| Compound | Symmetry | Case | Theory | Result | lab value |
|---|---|---|---|---|---|
| Zn₂GaAl₂ | C2/m | - | r²SCAN | field gradient Vzz (Zn) -3.19 ×10²¹ V/m²; field gradient's asymmetry (Zn) 0.19; quadrupole coupling size (Zn) 9.40 MHz; highest NQR line (Zn) 2.80 MHz; field gradient Vzz (Ga) -6.11 ×10²¹ V/m²; field gradient's asymmetry (Ga) 0.94 | - |
| Ga₁₁O₁₅N(01-1) | P1 | - | r²SCAN | surface energy 1.05 J/m2 | - |
| Ca₂Zn₃Ga₄Ge | P-4m2 | - | r²SCAN | plasma frequency 5.00 eV; rms Fermi velocity 9.33 ×10⁵ m/s; resistivity times mean free path 19.6 ×10⁻¹⁶ Ω m²; lowest plasma frequency 1.80 eV; highest plasma frequency 5.99 eV; resistivity times mean free path along best axis 13.9 ×10⁻¹⁶ Ω m² | - |
| alpha-Bi2SeO5 | Aem2 | +1.5% biaxial strain in the (010) plane | r2SCAN+D3(BJ) | lattice constant a 11.53 Å; lattice constant b 16.10 Å; lattice constant c 5.562 Å; density 7.423 g/cm³; mean distance to the nearest neighbour 1.928 Å; shortest distance from Se to its first shell of neighbours 1.698 Å | Bi2SeO5 (Aem2): a = 11.425, b = 16.244, c = 5.487 Å (293 K, diffraction, on the paper's own axes) |